Computed values

CuInBi (space group F-43m) by r2SCAN (remark: metallic, and in good metals electrons carry most of the heat) => B/G 9.19, P-wave velocity VP 2.87 km/s, shear sound velocity 0.89 km/s, mean sound speed 1.01 km/s, Debye temperature TD 105 K, κ_min 0.31 W m⁻¹ K⁻¹
orthorhombic Cu₂BaS₂ by r2SCAN => mean atomic volume 19 Å³ per atom [expt.: volume = 19.51 Å³/atom (diffraction)]
cubic CaO(100) on a cubic Sc₂O₃(100) substrate by r2SCAN+rVV10 => work of separation W_sep 1.36 J m-2, shortest interfacial contact distance 1.98 Å, dipole-induced potential shift at the interface -0.116 eV
(010)-oriented NbBa₃P₃O surface (space group Pnma), terminated by Ba over P by r2SCAN+rVV10 => surface energy γ 0.7 J m-2
wurtzite BN, uniaxially strained by +2.4% along [112̄0] by HSE06+BSE => lowest direct exciton binding energy 0.475 eV, index of refraction at 589 nm (excitons included) 2.208 [expt.: unstrained BN (hBN, P63/mmc): exciton binding energy = 149 meV, or 0.149 eV (single crystal, optical absorption and cathodoluminescence); unstrained BN (zinc blende, F-43m): refractive index = 2.1 (300 K, infrared)]
BeHg4S5 (space group I-4) by SevenNet-0 (machine-learned potential) => shear modulus (VRH average) 18.10 GPa, VRH-averaged elastic modulus E 48.67 GPa, C11 69.82 GPa, C12 39.12 GPa, C13 45.21 GPa, C33 70.15 GPa
Rh4ZnGe2 (space group P4/mmm) by r2SCAN => mean atomic volume 14 Å³ per atom
Ni₅Li₆O₁₀ (space group P1̄) by r2SCAN+U => plasma energy 0.68 eV, Fermi-surface rms average of vF 0.98 ×10⁵ m/s, ρ0 × λ 113 ×10⁻¹⁶ Ω m², minimum unscreened plasma frequency 0.32 eV, largest intraband plasma frequency 1.00 eV, best-axis ρλ 57.5 ×10⁻¹⁶ Ω m²
AlZn₂Sc₂ (space group Immm) by r2SCAN => EFG Vzz (Sc) -0.45 ×10²¹ V/m², Sc quadrupolar asymmetry parameter ηQ 0.50, abs(CQ) for Sc 2.41 MHz, highest Sc NQR frequency 0.503 MHz, EFG Vzz (Zn) 1.85 ×10²¹ V/m², Zn quadrupolar asymmetry parameter ηQ 0.22
body-centered cubic Li(110) on a cubic FeNi₃(110) substrate, lattice match 3 by r2SCAN+rVV10 => work of separation W_sep 2.51 J m-2, shortest interfacial contact distance 2.49 Å, work function of Li minus that of FeNi₃ -1.20 eV
La2Pt9Ga (space group Cmmm) by r2SCAN => La 5d orbital occupancy per atom 2.0, occupied La 5d band centre relative to EF -3.34 eV, La 4f orbital occupancy per atom 0.2, occupied La 4f band centre relative to EF -2.25 eV, Pt 5d orbital occupancy per atom 8.9, occupied Pt 5d band centre relative to EF -3.28 eV
KNaCaSiS4 (space group P2) by HSE06 => E_form -1.4 eV per atom
Bi₂Y₄SbAs (space group P2/m) by r2SCAN+rVV10 => ε1 at 633 nm 8.1, Im(ε) at 633 nm 11
Ti5Nb3 (space group Pmm2) by PBEsol+DMFT at 600 K with a fixed double counting, paramagnetic => DMFT gap in the paramagnetic phase 0.0 eV, DMFT mass enhancement 1.20, linear specific-heat coefficient γ (DMFT, per f.u.) 41.0 mJ/(mol K²), highest DMFT-calculated instantaneous local moment along the quantization axis 1.76 Bohr magnetons, largest long-time local moment (z component, paramagnetic DMFT) 0.30 Bohr magnetons
AlBaBO₄ (space group Cm) by r2SCAN => average net Bader charge per Ba atom 1.64 e, average net Bader charge per Al atom 2.58 e, average net Bader charge per B atom 2.44 e, average net Bader charge per O atom -1.66 e
Fe₃CaGe₂ (space group P6₃/mmc) by r2SCAN => magnetisation μ0M 0.82 T, spin polarization of the density of states at the Fermi level -37 %
LiLa(CN2)2 (space group P21/m) by r2SCAN shifted to the HSE06 gap => static refractive index n(0) 2.04, high-frequency dielectric constant 4.15, n(589 nm) 2.10, optical anisotropy Δn in the long-wavelength limit 0.447, birefringence Δn at 589 nm 0.496, Abbe no. 24
(Sc₀.₇₅In₀.₂₅)₂Ge₂O₇ (space group C2/m), random alloy by HSE06 => calculated energy gap including spin-orbit interaction 5.31 eV, calculated band gap bowing parameter 2.28 eV
Mo₂NbHfN₄ (space group P3̄m1) by PBEsol => density of states within about 0.4 eV of the Fermi energy 0.493 states/eV per atom
Bi₆Ca₄O₁₃ (space group Amm2), pressurized to 5 GPa by HSE06 => longest O–neighbour distance in the first coordination sphere 2.449 Å, volume change -6.674 %
V₂O₃ (space group P1̄) by HSE06 => calculated band gap 2.4 eV [expt.: V2O3 (phase not stated): band gap = 0.66 eV (low-temperature insulating phase)]
Cr2PtB2 (space group Immm) by RPA@r2SCAN (remark: not the ground state; doubtful) => E_form -0.2 eV per atom
TaLuBa₂O₆ (space group P4/mmm) by HSE06@PBE => calculated band gap 2.8 eV
PdV₂CaO₈ (space group P3̄) by r2SCAN (remark: doubtful: two programs disagree under PBEsol) => mh* (harmonic average over directions) 4.404 mₑ